Task: estimate the DFT-r2SCAN result for ScPd3Au [Cmmm].
Answer: ρ(300 K) for 8 nm × 8 nm wire from r2SCAN 23.9 μΩ·cm

Task: estimate the DFT-r2SCAN result for MgNiPb2 [Cmcm].
Answer: enthalpy of formation 0.06 eV atom⁻¹

Q: What does r²SCAN+U give for CrF$_2$ [I4/mcm]?
A: The total magnetic moment per atom is 0.00 μB/atom.

Task: estimate the DFT-HSE06 result for ScHCl$_2$ [P6$_3$/mmc].
Answer: theoretical smallest direct gap 4.19 eV

Q: What does DFT-HSE06 give for KCaGeS$_3$ [Cm]?
A: The theoretical E$_{gap}$ is 3.50 eV.

Q: What does DFT (LDA) give for Mg8Zr2As3Se7 [R-3m]?
A: The total magnetic moment per atom is 0.00 μB/atom.

Task: estimate the DFT-r2SCAN result for HfZrAl$_4$ [P-3m1].
Answer: ρ 6.03 g/cm^3, formation energy with respect to competing phases 1 meV/atom, atomization energy per atom 4.96 eV atom⁻¹ and total DOS at the Fermi energy 0.30 per eV per atom

Q: What does DFT-r2SCAN give for Li$_2$Sn$_3$ [P4/mmm]?
A: The enthalpy of formation is -0.24 eV atom⁻¹.

Q: What does DFT-PBEsol give for ZrPtSi [Pnma]?
A: The unit-cell parameter a is 6.579 Å, the b-axis lattice constant is 3.889 Å, the unit-cell edge length c is 7.537 Å, the ρ is 10.83 g/cm^3 and the ⟨d$_{NN}$⟩ is 2.564 Å.
Experiment gives it a = 6.597, b = 3.902, c = 7.54 Å (powder XRD, on the paper's own axes).

Task: estimate the PBE+D3(BJ) result for a free-standing 2D crystal of Sb$_2$Se$_2$Te (two layers, turned 180°, Se over Sb).
Answer: adhesion energy between the two layers 0.412 J/m2

Q: What does DFT-r2SCAN give for Na2ZnSn5 [C2]?
A: The enthalpy of formation is -0.17 eV atom⁻¹.

Q: What does SevenNet-0 (machine-learned potential) give for TaNbC$_2$ [P4/mmm]?
A: The lowest ω$_{opt}$(Γ) (< 0 if imaginary) is 86.62 cm^-1.

Task: estimate the r²SCAN+rVV10 result for wurtzite CdTe [P63mc].
Answer: theoretical E$_{gap}$ 1.23 eV
As measured, CdTe (P63mc) has a band gap of 1.47 eV (film, UV-Vis absorption).

Q: What does DFT-PBEsol give for half-Heusler TiPtGe [F-43m] (at 3 GPa)?
A: The isotropic shear modulus μ (Hill approximation) is 65.83 GPa, the isotropic Young's modulus in the Voigt–Reuss–Hill (VRH) scheme is 176.2 GPa, the second-order elastic constant C$_{11}$ is 239.3 GPa, the second-order elastic constant C$_{12}$ is 153.1 GPa and the second-order elastic constant C$_{44}$ is 87.45 GPa.

Q: What does PBEsol with the coupling to phonons give for CaYTl$_2$ [Fm-3m]?
A: The electronic heat capacity coefficient γ$_{el}$ is 8.32 mJ/(mol K²).

Q: What does PET-OMAD-S (machine-learned potential) give for Mg$_2$PI [R-3m]?
A: The cell volume per atom is 23.1 Å3/atom.

Task: estimate the r²SCAN+rVV10 result for Be$_2$AlAsSe$_2$ [Pmn2$_1$].
Answer: electron large-polaron effective mass 0.374 mₑ, m$_{pol}$* (large hole polaron) 0.468 mₑ, Fröhlich α$_e$ 0.36, large electron polaron binding energy 21.7 meV, hole Fröhlich coupling constant α 0.47 and large-polaron binding energy E$_p$ (holes) 28.4 meV

Task: estimate the a fit to the RPA's screening (on r²SCAN's bands) result for CaAl$_2$As$_2$ [P6$_3$/mmc].
Answer: screening parameter 1.18 Å⁻¹

Task: estimate the DFT-r2SCAN result for Ti$_2$Nb$_3$Ga$_3$ [I4/m].
Answer: enthalpy of formation -0.43 eV atom⁻¹

Q: What does DFT-PBEsol give for InAlP$_2$ [P3m1] (-1.6% biaxial strain in the (0001) plane)?
A: The hole effective mass m$_h$* harmonically averaged over directions is 0.296 mₑ, the isotropic shear modulus μ (Hill approximation) is 37.06 GPa, the isotropic Young's modulus in the Voigt–Reuss–Hill (VRH) scheme is 96.77 GPa, the second-order elastic constant C$_{11}$ is 137.3 GPa and the second-order elastic constant C$_{12}$ is 61.74 GPa.

Q: What does DFT-r2SCAN give for Li$_2$CO$_3$ [C2]?
A: The enthalpy of formation is -1.95 eV atom⁻¹.
Experiment gives Li2CO3 (C2/c) a formation enthalpy of -1215.9 kJ/mol (298 K).

Task: estimate the DFT-PBEsol result for the (111) facet of L12 FePd$_3$ (6.6 Å film).
Answer: mean density of states in a window of roughly ±0.2 eV centred on E$_F$ 0.923 states/eV per atom, spin polarization around the Fermi energy -45.45 % and largest local magnetic moment (spin contribution) 3.241 Bohr magnetons

Q: What does DFT-PBEsol give for BeWO$_4$ [F-43m]?
A: The enthalpy of formation is -2.36 eV atom⁻¹.

Q: What does DFT-PBEsol give for Li2AuN [F-43m]?
A: The ρ is 8.31 g/cm^3 and the total DOS at the Fermi energy is 0.20 per eV per atom.

Task: estimate the DFT-r2SCAN result for Hf$_3$Ni$_2$Be$_7$ [R-3m].
Answer: modulus of rigidity 66 GPa and modulus of elasticity 170 GPa

Q: What does DFT-r2SCAN give for TiIn$_2$ [I4/mmm]?
A: The cell volume per atom is 21.1 Å3/atom.

Task: estimate the r²SCAN+rVV10 result for KTlCl$_2$ [Fd-3m].
Answer: cell volume per atom 31.3 Å3/atom

Task: estimate the DFT-r2SCAN result for CuReO$_4$ [R3].
Answer: ρ 4.11 g/cm^3 and atomization energy per atom 5.16 eV atom⁻¹
Experiment gives CuReO4 (phase not stated) a density of 5.7 g/cm³.

Q: What does anisotropic Eliashberg theory in PBEsol give for Ti$_2$NbB$_2$ [P4/mbm]?
A: The T$_c$ (aniso. Eliashberg) is 3.9 K.

Q: What does PBEsol+D3 give for beta-AgI [P63mc]?
A: The theoretical smallest direct gap is 1.540 eV.
Experiment gives it a band gap of 2.8 eV.

Q: What does PET-MAD-S 1.6 (machine-learned potential) give for La3InC [Pm-3m]?
A: The cell volume per atom is 28.2 Å3/atom.

Task: estimate the DFT-PBEsol result for BaRh$_2$P$_2$ [I4/mmm].
Answer: ρ × λ parallel to the c axis 16.04 10⁻¹⁶ Ω m²